Simulation summary

1. Tb3Si2O6Cl5 (C2/m): HSE06 hybrid DFT high-frequency dielectric constant ε_∞ 2.94, optical index n 1.71, n_max − n_min 0.046, electronic zero-frequency reflectivity R(0) 0.069, electronic polarizability 29.3 Å³ per formula unit
2. Cr2PtO8 (C2/m): r²SCAN and r²SCAN+rVV10 high-frequency dielectric constant ε_∞ 6.36, ionic dielectric constant 2.41, optical index n 2.52, n_max − n_min 0.661, electronic zero-frequency reflectivity R(0) 0.187, electronic polarizability 21.1 Å³ per formula unit
3. SnBa2CsS4Cl (I4/mcm): HSE06 hybrid DFT high-frequency dielectric constant ε_∞ 4.18, optical index n 2.04, n_max − n_min 0.131, electronic zero-frequency reflectivity R(0) 0.118, electronic polarizability 33.1 Å³ per formula unit
4. iron(III) phosphate (P6422): r²SCAN+U and HSE06 (remark: has imaginary modes) high-frequency dielectric constant ε_∞ 2.78, optical index n 1.67, n_max − n_min 0.025, electronic zero-frequency reflectivity R(0) 0.063, electronic polarizability 8.57 Å³ per formula unit, maximum polar-mode LO frequency ω_LO 1211 1/cm [experiment: FePO4 (heterosite, Pnma): refractive index = 1.91 (at 589 nm, greatest principal value, natural mineral, may contain Mn)]
5. NaAg2GaF6 (P21/c): r²SCAN0 high-frequency dielectric constant ε_∞ 2.32, lowest Γ-point optical vibrational wavenumber 46 1/cm, ω_max(Γ) with LO–TO splitting 556 1/cm
6. W2MoTe6 (P3m1): HSE06 hybrid DFT high-frequency dielectric constant ε_∞ 13.2, optical index n 3.64, n_max − n_min 1.522, electronic zero-frequency reflectivity R(0) 0.324, electronic polarizability 45.8 Å³ per formula unit
7. SiAsSe3 (R-3): HSE06 hybrid DFT high-frequency dielectric constant ε_∞ 7.87, optical index n 2.80, n_max − n_min 0.681, electronic zero-frequency reflectivity R(0) 0.225, electronic polarizability 21.4 Å³ per formula unit
8. AlAuTe2 (Ibam): r²SCAN and r²SCAN+rVV10 high-frequency dielectric constant ε_∞ 8.34, ionic dielectric constant 1.31, optical index n 2.89, n_max − n_min 0.389, electronic zero-frequency reflectivity R(0) 0.236, electronic polarizability 19.8 Å³ per formula unit
9. Ga2Ca3O6 (I4/mmm): HSE06 hybrid DFT high-frequency dielectric constant ε_∞ 3.51, optical index n 1.87, n_max − n_min 0.042, electronic zero-frequency reflectivity R(0) 0.092, electronic polarizability 14.6 Å³ per formula unit
10. TeO2 (Ima2): HSE06 hybrid DFT high-frequency dielectric constant ε_∞ 4.23, optical index n 2.06, n_max − n_min 0.348, electronic zero-frequency reflectivity R(0) 0.120, electronic polarizability 6.28 Å³ per formula unit [experiment: TeO2 (P41212): refractive index = 2.325 (mean index); TeO2 (alpha, tetragonal paratellurite, P41212): electronic permittivity = 5.38 (single crystal, along c, 300 K, FT-IR reflectance); TeO2 (tellurite, Pbca): size of the birefringence = 0.35 (single crystal, at 671 nm)]
11. HfSnSe3 (Pnma): r²SCAN and r²SCAN+rVV10 high-frequency dielectric constant ε_∞ 9.01, ionic dielectric constant 12.0, optical index n 3.00, n_max − n_min 0.361, electronic zero-frequency reflectivity R(0) 0.250, electronic polarizability 23.3 Å³ per formula unit
12. TiCsP2O7 (P21/c): HSE06 hybrid DFT high-frequency dielectric constant ε_∞ 2.75, optical index n 1.66, n_max − n_min 0.046, electronic zero-frequency reflectivity R(0) 0.061, electronic polarizability 14.3 Å³ per formula unit
13. BaLaMgRuO6 (I-4): HSE06 hybrid DFT high-frequency dielectric constant ε_∞ 5.01, optical index n 2.24, n_max − n_min 0.022, electronic zero-frequency reflectivity R(0) 0.146, electronic polarizability 17.3 Å³ per formula unit
14. SrLiSb (Pnma): HSE06 hybrid DFT high-frequency dielectric constant ε_∞ 8.55, optical index n 2.92, n_max − n_min 0.045, electronic zero-frequency reflectivity R(0) 0.241, electronic polarizability 13.9 Å³ per formula unit
15. SnMgP2 (I-42d): r2SCAN meta-GGA high-frequency dielectric constant ε_∞ 8.13, ionic dielectric constant 2.53, optical index n 2.85, n_max − n_min 0.102, electronic zero-frequency reflectivity R(0) 0.231, electronic polarizability 16.8 Å³ per formula unit
16. plutonium trichloride (P63/m): r²SCAN and HSE06 high-frequency dielectric constant ε_∞ 3.75, optical index n 1.94, n_max − n_min 0.097, electronic zero-frequency reflectivity R(0) 0.102, electronic polarizability 11.6 Å³ per formula unit
17. Ru3Sr2O10 (P-1): r²SCAN and PBEsol+U (remark: has imaginary modes) high-frequency dielectric constant ε_∞ 9.48, optical index n 3.08, n_max − n_min 1.052, electronic zero-frequency reflectivity R(0) 0.260, electronic polarizability 35.1 Å³ per formula unit, maximum polar-mode LO frequency ω_LO 764 1/cm
18. PtBa2O3 (Immm): HSE06 hybrid DFT high-frequency dielectric constant ε_∞ 4.77, optical index n 2.18, n_max − n_min 0.128, electronic zero-frequency reflectivity R(0) 0.138, electronic polarizability 14.1 Å³ per formula unit
19. LaNaSe2 (R-3m): HSE06 hybrid DFT high-frequency dielectric constant ε_∞ 5.27, optical index n 2.30, n_max − n_min 0.242, electronic zero-frequency reflectivity R(0) 0.155, electronic polarizability 15.7 Å³ per formula unit
20. Tc2Nd2O7 (Fd-3m): r²SCAN and HSE06 high-frequency dielectric constant ε_∞ 5.35, ionic dielectric constant 15.2, optical index n 2.31, n_max − n_min 0.000, electronic zero-frequency reflectivity R(0) 0.157, electronic polarizability 20.2 Å³ per formula unit
21. CaSO4 (P6422): r2SCAN meta-GGA high-frequency dielectric constant ε_∞ 2.34, ionic dielectric constant 3.61, optical index n 1.53, n_max − n_min 0.066, electronic zero-frequency reflectivity R(0) 0.044, electronic polarizability 6.52 Å³ per formula unit [experiment: refractive index = 1.505 (soluble anhydrite); CaSO4 (anhydrite, Cmcm): electronic permittivity = 2.5 (polycrystal, at optical frequencies), size of the birefringence = 0.043 (single crystal, at 589 nm)]
22. GaAuO2 (R-3m): HSE06 hybrid DFT high-frequency dielectric constant ε_∞ 6.68, optical index n 2.58, n_max − n_min 0.442, electronic zero-frequency reflectivity R(0) 0.195, electronic polarizability 7.52 Å³ per formula unit
23. SrBaSiO4 (P212121): HSE06 hybrid DFT high-frequency dielectric constant ε_∞ 3.14, optical index n 1.77, n_max − n_min 0.028, electronic zero-frequency reflectivity R(0) 0.078, electronic polarizability 10.3 Å³ per formula unit
24. lanthanum zirconate (C2/m): r2SCAN meta-GGA high-frequency dielectric constant ε_∞ 3.60, ionic dielectric constant 8.35, optical index n 1.90, n_max − n_min 0.060, electronic zero-frequency reflectivity R(0) 0.096, electronic polarizability 22.2 Å³ per formula unit